Computed values

At the DFT-r2SCAN level, the interface between Co$_3$Ir and a-HfO$_2$ (remark: a learned potential made the glass) shows a work function of the separated electrode of 4.450 eV and an unrelaxed W$_{ad}$ of 2.036 J/m². According to DFT-r2SCAN, CsCl-type LiAg in Pm$\bar{3}$m, No. 221 has an electron–phonon mass-enhancement parameter λ of 0.41, a share of the total EPC constant due to the three lowest-frequency phonon branches of 79 %, a superconducting critical temperature T$_c$ of 0.15 K, an anisotropic superconducting transition temperature of 0.18 K, a McMillan superconducting critical temperature of 0.20 K and an Allen–Dynes T$_c$ of 0.21 K. According to DFT-HSE06, the Mg$_{Hf}$–Li$_{i}$ complex in monoclinic HfO$_2$ in P2$_1$/c, No. 14 (remark: shallow levels aren't counted) has a lowest stable charge state of -1 e. At the DFT-r2SCAN level, AgHg$_2$GaS$_4$(110) surface in I$\bar{4}$2m, No. 121 (AgGaS$_2$-terminated, with S beneath, from the bulk band edges) shows a CBM depth below vacuum of 5.31 eV. According to DFT-r2SCAN, Sr$_3$W$_2$N$_6$ in I4/mmm, No. 139 has a mean Bader basin volume V$_{Bader}$ of Sr of 16.5 Å^3, a mean Bader basin volume V$_{Bader}$ of W of 11.5 Å^3 and a mean Bader basin volume V$_{Bader}$ of N of 15.2 Å^3. At the DFT-HSE06 level, the B$_{Mg}$–Sc$_{Mg}$ complex in B1 MgO (remark: B_Mg–Sc_Mg(-2) has rearranged away from the named sites) shows a net magnetic moment of the defect with charge -2 of 0 μ_B. According to r2SCAN+U, TlFeCr2O8 in C2/m has an electron effective mass for density of states calculations of 6.7 m₀, a conduction band effective density of states N$_c$ at 300 K of 4.3e+20 per cm³, an energy separation to the next conduction band of the same spin of 0.08 eV, a m$_h$* of 3.7 m₀, a hole DOS mass m$_{dh}$ of 11 m₀ and a N$_V$ (300 K) of 8.6e+20 per cm³. According to r2SCAN+rVV10, P63/mmc Cr2AlC(0001) on R-3m YOF(0001) has a smallest cross-interface atomic separation of 2.17 angstrom and a dipole-induced potential shift at the interface of 1.65 eV. According to DFT-r2SCAN, CuS$_2$ on a diamond(110) substrate has an areal energy density of the interface of 4.04 J/m². According to PET-OMat-S (machine-learned potential), V$_{Co}$[0] (next to 9 Co and 3 Fe) in FeCo$_3$ in R$\bar{3}$m, No. 166 (36-atom cell, Fe-rich growth conditions) has an energy of formation of 1.86 eV. At the DFT-r2SCAN level, RhTc2O6 in P42/mnm (no spin) shows a formation energy per atom of -1.38 eV per atom. According to revPBE, HfRh in Pm$\bar{3}$m, No. 221 has a formation energy per atom of -0.82 eV per atom. Experimentally, HfRh (Pm-3m) has a formation enthalpy of -191.6 kJ/mol (experimental value quoted from Topor and Kleppa). At the DFT-r2SCAN level, Pd$_2$Pt$_2$Cu$_5$ in P$\bar{1}$, No. 2 shows a mean Bader basin volume V$_{Bader}$ of Pd of 14.8 Å^3, a mean Bader basin volume V$_{Bader}$ of Pt of 17.5 Å^3 and a mean Bader basin volume V$_{Bader}$ of Cu of 10.9 Å^3. At the DFT-r2SCAN level, YScNiZn in F$\bar{4}$3m, No. 216 shows a single-crystal elastic constant C11 of 133 GPa, a single-crystal elastic constant C12 of 60.4 GPa and a single-crystal elastic constant C44 of 20.7 GPa. At the r2SCAN+rVV10 level, Tl$_2$NbSCl$_5$ in I4mm, No. 107 shows an electron effective mass of 1.60 m₀. According to r2SCAN+rVV10, YAgSe$_2$ in P3m1, No. 156 has an energy above the convex hull of 33 meV per atom, a cohesive energy of the solid of 4.63 eV per atom and a mass per unit volume of 5.67 g/cm3. As measured, YAgSe2 (orthorhombic, AgErSe2 type, P212121) has a density of 5.79 g/cm³ (X-ray density).